Calculated properties

Compound  Symmetry  Case  measured  Theory  Remark  Result
Ba2Zn2SiPb  P-6m2  shear strain of +2.25% between the [1-100] and [11-20] directions  -  r2SCAN  -  lowest optical phonon at the zone centre (negative if imaginary) 45.29 cm⁻¹
CaLaIr  P3m1  -  -  PET-MAD-S 1.6 (machine-learned potential)  -  lowest optical phonon at the zone centre (negative if imaginary) 87.76 cm⁻¹
Zn2NiCoZr2Sc2  I4mm  at 8 GPa  -  r2SCAN  -  lowest optical phonon at the zone centre (negative if imaginary) 97.90 cm⁻¹
Al6CuAg2  P-3m1  -  -  PBEsol  -  lowest optical phonon at the zone centre (negative if imaginary) 63.85 cm⁻¹; resistivity from phonons at 300 K (in the basal plane) 6.035 μΩ cm; resistivity from phonons at 300 K (along c) 6.675 μΩ cm; electron-phonon coupling constant λ 0.323; electrons' mean free path at 300 K 17.41 nm
Al7As4Sb3  R3m  -  -  r2SCAN  -  lowest optical phonon at the zone centre (negative if imaginary) 35.29 cm⁻¹; mean lattice thermal conductivity at 300 K 35.09 W/(m K); lattice thermal conductivity across the c axis at 300 K 41.70 W/(m K); lattice thermal conductivity along the c axis at 300 K 21.86 W/(m K); mean lattice thermal conductivity at 300 K with a single isotope of each element 35.64 W/(m K)
Zn3CdSe3Te  P3m1  -  -  PET-OMat-S (machine-learned potential)  -  lowest optical phonon at the zone centre (negative if imaginary) 28.93 cm⁻¹
Ti2HfC3  Immm  -  -  PBEsol  -  lowest optical phonon at the zone centre (negative if imaginary) 215.6 cm⁻¹; electron-phonon coupling constant λ 0.209; electrons' mean free path at 300 K 18.56 nm
Al5In2P3As4  R3m  -  -  SevenNet-0 (machine-learned potential)  -  lowest optical phonon at the zone centre (negative if imaginary) 27.53 cm⁻¹
In5GaP5Sb  Pmm2  -  -  r2SCAN  -  lowest optical phonon at the zone centre (negative if imaginary) 35.88 cm⁻¹; mean lattice thermal conductivity at 300 K 13.93 W/(m K); mean lattice thermal conductivity at 300 K with a single isotope of each element 14.05 W/(m K)
AlZnLa  Imm2  -1% biaxial strain parallel to (001)  -  PBEsol  -  lowest optical phonon at the zone centre (negative if imaginary) 67.56 cm⁻¹
GaNiMo  I4mm  keeping the TaNiGa lattice  -  HSE06  -  lowest optical phonon at the zone centre (negative if imaginary) 140.8 cm⁻¹
GaCd2CuSe4  I-4  -  -  LDA  -  lowest optical phonon at the zone centre (negative if imaginary) 48.80 cm⁻¹
ZrCu2P2  P-3m1  uniaxial strain ∥ [0001]: +3%  -  PBEsol  -  lowest optical phonon at the zone centre (negative if imaginary) 111.4 cm⁻¹
Tl4Au4Se2TeS  Imm2  -  -  HSE06  -  lowest optical phonon at the zone centre (negative if imaginary) -37.33 cm⁻¹
ZnHg2Te3  Imm2  -  -  PBEsol  -  lowest optical phonon at the zone centre (negative if imaginary) 23.76 cm⁻¹; mean lattice thermal conductivity at 300 K 1.813 W/(m K); mean lattice thermal conductivity at 300 K with a single isotope of each element 1.820 W/(m K)
ordered InAs0.4Sb0.6  R3m  (11-20) in-plane biaxial strain of +1.5%, no out-of-plane cell relaxation  -  PET-OMAD-S (machine-learned potential)  -  lowest optical phonon at the zone centre (negative if imaginary) 26.35 cm⁻¹
KSbSe2  R-3m  -  -  PET-OMat-S+D3(BJ) (machine-learned potential)  -  lowest optical phonon at the zone centre (negative if imaginary) 68.81 cm⁻¹; mean lattice thermal conductivity at 300 K 1.595 W/(m K); lattice thermal conductivity across the c axis at 300 K 1.717 W/(m K); lattice thermal conductivity along the c axis at 300 K 1.351 W/(m K); mean lattice thermal conductivity at 300 K with a single isotope of each element 1.601 W/(m K)
CsScCdI6  P312  -  -  HSE06  -  lowest optical phonon at the zone centre (negative if imaginary) 27.17 cm⁻¹
ZnAg2Sc3  P4/mmm  keeping the Sc3Cu2Zn lattice  -  HSE06  -  lowest optical phonon at the zone centre (negative if imaginary) 94.85 cm⁻¹
CuInSe2 (copper indium diselenide)  P3m1  -  CuInSe2 (I-42d): thermal conductivity = 0.086 W/(cm K) (273 K), thermal conductivity = 4.6 W/(m K) (300 K)  r2SCAN  -  lowest optical phonon at the zone centre (negative if imaginary) 34.35 cm⁻¹; mean lattice thermal conductivity at 300 K 3.913 W/(m K); lattice thermal conductivity across the c axis at 300 K 4.796 W/(m K); mean lattice thermal conductivity at 300 K with a single isotope of each element 3.935 W/(m K)
PtCu2Ga  P4/mmm  -  -  HSE06  doubtful: differences from other cells or methods may come from unequal k-meshes, smearings or other settings  lowest optical phonon at the zone centre (negative if imaginary) 114.7 cm⁻¹
HfTiVN3  P3m1  +1.6% biaxial strain in the (0001) plane, other dimensions held  -  r2SCAN  -  lowest optical phonon at the zone centre (negative if imaginary) 124.1 cm⁻¹
Mn2BaSb2  I4/mmm  -  -  PBEsol  not the ground state  lowest optical phonon at the zone centre (negative if imaginary) 36.57 cm⁻¹
CsClF6  R-3  +1.6% biaxial strain in the (0001) plane, other dimensions held  -  PBEsol  -  lowest optical phonon at the zone centre (negative if imaginary) 31.27 cm⁻¹; mean electronic relative permittivity 2.369; long-wavelength refractive index (mean over directions) 1.539; birefringence (extraordinary less ordinary index) 0.027
double perovskite TaScBa2O6  Fm-3m  -  -  HSE06  -  lowest optical phonon at the zone centre (negative if imaginary) 107.0 cm⁻¹
AlInPd2Ba  P4/nmm  -  -  PET-OMAD-S (machine-learned potential)  -  lowest optical phonon at the zone centre (negative if imaginary) 47.53 cm⁻¹
VTiSi  P4/nmm  -  -  r2SCAN  -  lowest optical phonon at the zone centre (negative if imaginary) 168.1 cm⁻¹
NaAgC2  P4/mmm  -  -  optB86b-vdW  -  lowest optical phonon at the zone centre (negative if imaginary) 99.11 cm⁻¹
L21 GaNi2V  -  -  -  r2SCAN  -  lowest optical phonon at the zone centre (negative if imaginary) 139.3 cm⁻¹
InAlPSb  Pmm2  on the lattice of InGaPSb  -  HSE06  -  lowest optical phonon at the zone centre (negative if imaginary) 37.85 cm⁻¹
La2CSe  P6_3/mmc  -  -  PBEsol  -  lowest optical phonon at the zone centre (negative if imaginary) -130.9 cm⁻¹
K2TlBr3  Immm  -  -  PBEsol  -  lowest optical phonon at the zone centre (negative if imaginary) 37.30 cm⁻¹; mean electronic relative permittivity 3.367; long-wavelength refractive index (mean over directions) 1.835